## TeSe2 (space group P21)
r2SCAN+rVV10 and r2SCAN results
strongest Raman line: 221 cm-1
strongest Raman line percent of area: 16
strongest Raman line efficiency: 26000 ×10⁻⁹ per cm per sr
total Raman efficiency: 160000 ×10⁻⁹ per cm per sr
mean electronic permittivity: 11.41

## monoclinic In7GaO12 (space group C2/c)
r2SCAN meta-GGA results
strongest Raman line: 500 cm-1
strongest Raman line percent of area: 22
strongest Raman line efficiency: 42 ×10⁻⁹ per cm per sr
total Raman efficiency: 190 ×10⁻⁹ per cm per sr
mean electronic permittivity: 4.30

## monoclinic Na2S4O6·2H2O (space group C2)
r2SCAN meta-GGA results
strongest Raman line: 380 cm-1
strongest Raman line percent of area: 10
strongest Raman line efficiency: 65 ×10⁻⁹ per cm per sr
total Raman efficiency: 680 ×10⁻⁹ per cm per sr
mean electronic permittivity: 2.54

## rhombohedral alite (Ca3SiO5)
r2SCAN meta-GGA results
strongest Raman line: 813 cm-1
strongest Raman line percent of area: 23
strongest Raman line efficiency: 17 ×10⁻⁹ per cm per sr
total Raman efficiency: 75 ×10⁻⁹ per cm per sr
mean electronic permittivity: 3.04

## Sm3GaO6 (space group Cmc21)
r2SCAN meta-GGA results
strongest Raman line: 637 cm-1
strongest Raman line percent of area: 12
strongest Raman line efficiency: 42 ×10⁻⁹ per cm per sr
total Raman efficiency: 340 ×10⁻⁹ per cm per sr
mean electronic permittivity: 3.97

## Cu2ZnSiSe4 (space group I-4)
r2SCAN meta-GGA results
strongest Raman line: 213 cm-1
strongest Raman line percent of area: 40
strongest Raman line efficiency: 6100 ×10⁻⁹ per cm per sr
total Raman efficiency: 15000 ×10⁻⁹ per cm per sr
mean electronic permittivity: 8.36

## orthorhombic NaSn2Cl5 (space group Pnnm)
r2SCAN+rVV10 and r2SCAN results
strongest Raman line: 184 cm-1
strongest Raman line percent of area: 24
strongest Raman line efficiency: 660 ×10⁻⁹ per cm per sr
total Raman efficiency: 2800 ×10⁻⁹ per cm per sr
mean electronic permittivity: 3.99

## rhombohedral ZnBeS2 (space group R3m)
r2SCAN meta-GGA results
strongest Raman line: 361 cm-1
strongest Raman line percent of area: 49
strongest Raman line efficiency: 120 ×10⁻⁹ per cm per sr
total Raman efficiency: 240 ×10⁻⁹ per cm per sr
mean electronic permittivity: 5.19

## trigonal LaScMoO6 (space group P312)
r2SCAN meta-GGA results
strongest Raman line: 769 cm-1
strongest Raman line percent of area: 36
strongest Raman line efficiency: 520 ×10⁻⁹ per cm per sr
total Raman efficiency: 1500 ×10⁻⁹ per cm per sr
mean electronic permittivity: 4.76

## Ag2HfF6 (space group P-62m)
r2SCAN meta-GGA results
strongest Raman line: 510 cm-1
strongest Raman line percent of area: 32
strongest Raman line efficiency: 25 ×10⁻⁹ per cm per sr
total Raman efficiency: 80 ×10⁻⁹ per cm per sr
mean electronic permittivity: 2.99

## HgZnS2 (space group Pna21)
r2SCAN meta-GGA results
strongest Raman line: 278 cm-1
strongest Raman line percent of area: 30
strongest Raman line efficiency: 670 ×10⁻⁹ per cm per sr
total Raman efficiency: 2300 ×10⁻⁹ per cm per sr
mean electronic permittivity: 6.82

## Rb6Si10O23 (space group Amm2)
r2SCAN meta-GGA results
strongest Raman line: 542 cm-1
strongest Raman line percent of area: 32
strongest Raman line efficiency: 25 ×10⁻⁹ per cm per sr
total Raman efficiency: 79 ×10⁻⁹ per cm per sr
mean electronic permittivity: 2.37

## monoclinic Ag2SiSe3 (space group Cc)
r2SCAN+rVV10 and r2SCAN results
strongest Raman line: 214 cm-1
strongest Raman line percent of area: 20
strongest Raman line efficiency: 1600 ×10⁻⁹ per cm per sr
total Raman efficiency: 7700 ×10⁻⁹ per cm per sr
mean electronic permittivity: 7.69

## KAs4O6Cl (space group P6/mmm)
r2SCAN+rVV10 and r2SCAN results
strongest Raman line: 692 cm-1
strongest Raman line percent of area: 63
strongest Raman line efficiency: 370 ×10⁻⁹ per cm per sr
total Raman efficiency: 590 ×10⁻⁹ per cm per sr
mean electronic permittivity: 3.53

## orthorhombic Y2MgS4 (space group Cmc21)
r2SCAN meta-GGA results
strongest Raman line: 284 cm-1
strongest Raman line percent of area: 14
strongest Raman line efficiency: 89 ×10⁻⁹ per cm per sr
total Raman efficiency: 660 ×10⁻⁹ per cm per sr
mean electronic permittivity: 5.94

## orthorhombic SrCa2WN4 (space group Pmn21)
r2SCAN meta-GGA results
strongest Raman line: 435 cm-1
strongest Raman line percent of area: 16
strongest Raman line efficiency: 120 ×10⁻⁹ per cm per sr
total Raman efficiency: 760 ×10⁻⁹ per cm per sr
mean electronic permittivity: 4.64

## LiGeBO4 (space group I-4)
r2SCAN meta-GGA results
strongest Raman line: 532 cm-1
strongest Raman line percent of area: 55
strongest Raman line efficiency: 130 ×10⁻⁹ per cm per sr
total Raman efficiency: 240 ×10⁻⁹ per cm per sr
mean electronic permittivity: 2.87

## trigonal Mg2SeS (space group P3m1)
r2SCAN meta-GGA results
strongest Raman line: 280 cm-1
strongest Raman line percent of area: 45
strongest Raman line efficiency: 31 ×10⁻⁹ per cm per sr
total Raman efficiency: 68 ×10⁻⁹ per cm per sr
mean electronic permittivity: 4.01

## tetragonal MgBeSi2P4 (space group I-4)
r2SCAN meta-GGA results
strongest Raman line: 311 cm-1
strongest Raman line percent of area: 28
strongest Raman line efficiency: 950 ×10⁻⁹ per cm per sr
total Raman efficiency: 3400 ×10⁻⁹ per cm per sr
mean electronic permittivity: 8.33

## tetragonal BaDy2PdO5 (space group P4/mbm)
r2SCAN meta-GGA results
strongest Raman line: 704 cm-1
mean electronic permittivity: 5.10

## tetragonal Ba4BiSbO (space group I4mm)
r2SCAN+rVV10 and r2SCAN results
strongest Raman line: 70 cm-1
strongest Raman line percent of area: 35
strongest Raman line efficiency: 1200 ×10⁻⁹ per cm per sr
total Raman efficiency: 3600 ×10⁻⁹ per cm per sr
mean electronic permittivity: 8.36

## rhombohedral Ba3MgPtO6 (space group R-3c)
r2SCAN meta-GGA results
strongest Raman line: 557 cm-1
strongest Raman line percent of area: 37
strongest Raman line efficiency: 390 ×10⁻⁹ per cm per sr
total Raman efficiency: 1000 ×10⁻⁹ per cm per sr
mean electronic permittivity: 4.50

## SrSi6N8 (space group Imm2)
r2SCAN meta-GGA results
strongest Raman line: 958 cm-1
strongest Raman line percent of area: 13
strongest Raman line efficiency: 21 ×10⁻⁹ per cm per sr
total Raman efficiency: 160 ×10⁻⁹ per cm per sr
mean electronic permittivity: 4.29

## AlPO4 (space group I-4)
r2SCAN meta-GGA results
strongest Raman line: 305 cm-1
strongest Raman line percent of area: 60
strongest Raman line efficiency: 38 ×10⁻⁹ per cm per sr
total Raman efficiency: 64 ×10⁻⁹ per cm per sr
mean electronic permittivity: 2.09
experimental value: AlPO4 (P3221): electronic permittivity = 2.32 (in the basal plane, optical value quoted from Weber's handbook)